Computed values

Task: estimate the r²SCAN result for GePN3 [P21].
Answer: bulk elastic modulus 121 GPa

Q: What does r2SCAN and r2SCAN+rVV10 give for SiAs4Se8 [F-43m] (remark: signs depend on the cell's orientation)?
A: The electronic term of the EO tensor element r41 is 0.57 pm/V.

Q: What does r²SCAN give for tetragonal CaYAg2 [P4/mmm]?
A: The G is 22.8 GPa, the Young's modulus is 60.2 GPa, the Poisson ratio is 0.32, the volumetric mass density is 5.93 g/cc, the modulus of hydrostatic compression is 56.7 GPa and the universal anisotropy factor A_U is 0.22.

Task: estimate the r²SCAN result for tetragonal Fe3Se4 [I41].
Answer: largest sphere-integrated spin magnetisation 3.23 μ_B, average spin splitting in the highest 1 eV of occupied states 0.060 eV and average spin splitting in the lowest 1 eV of unoccupied states 0.030 eV
When Fe3Se4 (monoclinic Cr3S4 type, C2/m) is measured, the ordered moment is 2.89 μB (powder, for Fe, 4.2 K, neutron diffraction).

Q: What does r2SCAN+U shifted to the HSE06 gap give for SrMnO(BO3) [Pnma]?
A: The direct absorption onset at α = 1 μm⁻¹ is 3.82 eV, the calculated absorption onset relative to the band gap is 0.26 eV, the direct absorption onset at α = 10 μm⁻¹ is 4.22 eV, the absorption coefficient at 589 nm from direct transitions is 0.00 per μm and the ideal PCE at 0.5 μm absorber thickness (direct transitions only) is 0.3 %.

Q: What does the RPA on formation and cohesion (on r2SCAN's orbitals) give for monoclinic Pd6CuTe [C2/m]?
A: The RPA cohesive energy is 3.55 eV atom⁻¹ and the RPA formation energy is -0.19 eV atom⁻¹.

Q: What does r²SCAN give for hexagonal AlTi2V2N3 [P63/mmc]?
A: The density of states at the Fermi level is 0.25 per eV per atom.

Q: What does r²SCAN give for the point defect B_S (next to 1 Ca and 3 Mo) in Chevrel phase CaMo6S8 (1/16 substitution)?
A: The electronic density of states near the Fermi level (within about 0.4 eV) is 0.400 states/eV per atom.

Q: What does r2SCAN+U give for the (11-1) face of rhombohedral Al3VO6 [R-3]?
A: The surface energy per unit area is 1.70 J/m².

Task: estimate the r²SCAN result for Cu_i diffusion in rutile TiO2 (q = +1).
Answer: migration barrier along [0 0 1] 0.07 eV and upper-bound migration barrier for 3D percolation 1.12 eV

Task: estimate the HSE06+D3(BJ) result for a sheet of PoSbBr [P3m1] (1 layer).
Answer: calculated direct band gap 2.073 eV

Q: What does r²SCAN give for GdRu2SiC [Cmcm]?
A: The elastic stiffness C44 is 67.1 GPa, the elastic stiffness C55 is 111 GPa and the elastic stiffness C66 is 81.9 GPa.

Task: estimate the r2SCAN+U shifted to the HSE06 gap result for red bronze KMo3O9 [C2/m].
Answer: calculated absorption onset relative to the band gap 0.02 eV, direct absorption onset at α = 10 μm⁻¹ 1.12 eV and ideal PCE at 0.5 μm absorber thickness (direct transitions only) 32.1 %

Q: What does r2SCAN+rVV10 give for triclinic C14H8Cl5O3PS [P-1]?
A: The m_h at 15° to [100] is 2.1 m_0 and the hole mass 20° off the (010) normal is 7.1 m_0.

Task: estimate the HSE06 with spin–orbit coupling result for p-type conduction in tetragonal BeP2 [P41212].
Answer: (S²σ/τ)_max at room temperature 9.9 ×10¹⁰ W/(m K² s), (S²σ/τ)_max at T = 600 K 25 ×10¹⁰ W/(m K² s) and (S²σ/τ)_max at T = 900 K 42 ×10¹⁰ W/(m K² s)

Q: What does HSE give for the point defect V_Ga in defect chalcopyrite ZnGa2S4 (at (0, 0, 0.5) on the 2b Wyckoff position) (remark: further charges may be stable)?
A: The triple donor level (+3/+2) above E_v is 0.49 eV, the triple donor level (+3/+2) below E_c is 3.05 eV, the double donor level (+2/+1) above E_v is 0.75 eV and the double donor level (+2/+1) below E_c is 2.79 eV.